First-principles data

Compound, Symmetry, Functional, Remark, Result, experiment
IrNi₇, Fm3̄m, v2-sregTM, -, DOS within ~0.2 eV of EF 1.416 states/eV per atom; spin polarisation of the electronic states near the Fermi level -52.90 %; maximum atom-resolved spin moment 0.856 μ_B, -
FeCo₂Sn, P4/mmm, DFT-LDA, doubtful: it relaxed to a cell whose proportions differ from the given one's by over 8%, magnetization M 1.05 Bohr magnetons per atom, "FeCo2Sn (Fm-3m): saturation moment per atom = 1.295 μB (film, 5 K, magnetometry)"
Rb2SeF6, P-3m1, r²SCAN, -, band-gap shift per unit pressure -19.1 meV/GPa; computed band gap volume deformation potential 0.54 eV; computed direct-gap volume deformation potential aV -0.08 eV; bulk modulus (K) 28.1 GPa, -
GaAl₅P₅As, Pm, r²SCAN, -, computed widest gap in the density of states around EF 1.757 eV; computed occupied-unoccupied gap 1.757 eV, -